First-principles data

Formula, Symmetry, Case, Method, Remark, Result, observed
Cs2SrCl4, I4/mmm, -, r2SCAN+rVV10, without LO-TO splitting, highest optical phonon frequency at Γ 193 cm⁻¹, -
ordered W0.25Mo0.75N, No. 42, -, DFT-PBEsol, -, density of electronic states g(E) within roughly 0.4 eV on either side of the Fermi level 0.527 states/eV per atom, -
Pd2Cd2In, P4/mbm, -, "PET-OMAD, Reuss's bound at 300 K (on a structure that the potential relaxed and DFT didn't)", -, Reuss bulk modulus at 300 K from a machine-learning interatomic potential 52 GPa, -
W2MoS3Se3, No. 8, "two-dimensional (2D) nanosheet, 1 layer thick", PBE+D3(BJ), -, calculated band gap 1.7 eV, -
BN, No. 187, "two-dimensional (2D) nanosheet, 2-layer", r2SCAN+rVV10, -, cleaving energy 0.4 J/m^2, -
RbPt2B2, No. 139, -, DFT-r2SCAN, -, spectral width of the hyperbolic region 0.79 eV; CIELAB chroma C*ab 30; lightness index L* 73; redness (a*) -4; colour coordinate b* 30; minimum ħω_p over polarizations 1.25 eV, -
Na2CdO2, Iba2, -, DD-r2SCANH with spin-orbit coupling, -, difference between the lowest direct and fundamental band gaps (E_dir − Eg) in DD-r2SCANH 0.00 eV, -
Fe2Co2H, I4/mmm, -, DFT-r2SCAN, -, E_form 0.0 eV/atom, -
ZnNiO2, No. 123, -, r2SCAN+U+rVV10, -, V/N 9 Å^3/atom, -
Ag2SiSe3, No. 9, -, HSEsol, -, calculated minimum direct energy gap 2.17 eV; mass density 5.77 g cm⁻³; energy above the convex hull of competing phases 5 meV atom⁻¹, -
CdTl2Te4, No. 82, -, PET-OMAD-S (machine-learned potential), -, bulk modulus B 25 GPa, -
CdTe, -, -, DFT-r2SCAN, -, calculated lowest direct band-gap energy E_dir 1.150 eV, band gap 1.5 eV (zinc blende)
SrPbTi2O6, No. 123, +2.4% biaxial (001) strain at constant perpendicular cell length, RPBE, doubtful, harmonic mean of the directional hole effective masses 1.754 m0, -
2H-Si, -, -, DFT-PBEsol, -, lattice constant a 3.825 Å; c 6.321 Å; mass density 2.330 g cm⁻³; mean nearest-neighbour (NN) spacing 2.347 Å, "a = 3.8, c = 6.28 Å (δ-Si, α-La type, decompressed from β-Si); Si (Fd-3m): density 2.33 g/cm³ (bulk)"
CaF2, No. 225, "(001) biaxial strain, ε = -3%", DFT-PBEsol, -, calculated band gap 7.3 eV, unstrained CaF2 (Fm-3m): band gap 12.2 eV
AuSbTe, No. 164, -, r2SCAN+rVV10, -, mass density 9.80 g cm⁻³; cohesive energy Ec 3.09 eV/atom; DOS at EF 0.44 per eV per atom, -
KCu4Br5, I-4, -, DFT-HSE06, -, E_form -0.8 eV/atom, -
gamma-TiCu, -, -, DFT-PBEsol, -, V/N 14 Å^3/atom, volume 14.22 Å³/atom (diffraction)
SrMg2N2, No. 164, -, DFT-PBEsol, -, frequency of the lowest Γ-point optical mode (negative values denote imaginary frequencies) 136.7 cm⁻¹, -
zinc-blende ZnSe, F-43m, +2% biaxial strain in the (001) plane, DFT-PBE, -, V/N 24 Å^3/atom, unstrained ZnSe (F-43m): volume 22.76 Å³/atom (diffraction)
"silicon–germanium with 35% germanium content, grown at 400 °C and doped with gallium to 10^19.4 atoms/cm³", -, -, "HSE (25% exact exchange in Si, 33% in Ge)", -, thermal ionisation energy of the acceptor 0.0368 eV, -
TiGa2, No. 139, at the lattice parameters of TiAl2, DFT-PBE, -, calculated band gap 0.0 eV, -
Fe3Co2Ni7, Pmm2, +2.4% biaxial strain in the (001) plane, MACE-MPA-0 (machine-learned potential), -, total energy per atom referenced to zero strain 9.127 meV atom⁻¹; mean in-plane stress (negative in compression) 5.126 GPa, -
Cs2MoTlF6(110) surface, No. 225, film thickness 13.5 Å, DFT-r2SCAN, -, specific surface energy 0.2 J/m^2, -
rock-salt RbBr, No. 225, under an applied pressure of 3 GPa, PET-OMAD-S (machine-learned potential), without LO-TO splitting, highest optical phonon frequency at Γ 119 cm⁻¹, "RbBr (Fm-3m): highest zone-centre phonon 88 cm⁻¹ (film, far-infrared transmission)"
rutile GeO2, P42/mnm, at 4 GPa, DFT-PBE, -, harmonic mean of the directional hole effective masses 1.312 m0, -
Cs2NaSbF6, Fm-3m, -, r2SCAN+rVV10, -, mass density 4.78 g cm⁻³; cohesive energy Ec 3.93 eV/atom, -
ordered Mg0.5Cd0.5Pd, No. 123, -, DFT-PBEsol, -, electron-phonon resistivity at 300 K 4 μΩ cm, -
tetra-auricupride (AuCu), -, +1.5% biaxial (001) strain at constant perpendicular cell length, PET-OMat-S (machine-learned potential), without LO-TO splitting, highest optical phonon frequency at Γ 173 cm⁻¹, -
LiTlCoS2, No. 119, -, DFT-r2SCAN, -, mass density 5.54 g cm⁻³; energy above the convex hull of competing phases 40 meV atom⁻¹; cohesive energy Ec 3.61 eV/atom, -
AuSb2, Pa-3, at 8 GPa, DFT (LDA), -, V/N 23 Å^3/atom, AuSb2 (Pa-3) at ambient pressure: volume 24.60 Å³/atom (diffraction)
LuZrIr2, No. 225, -, DFT-r2SCAN, -, E_form -0.9 eV/atom, -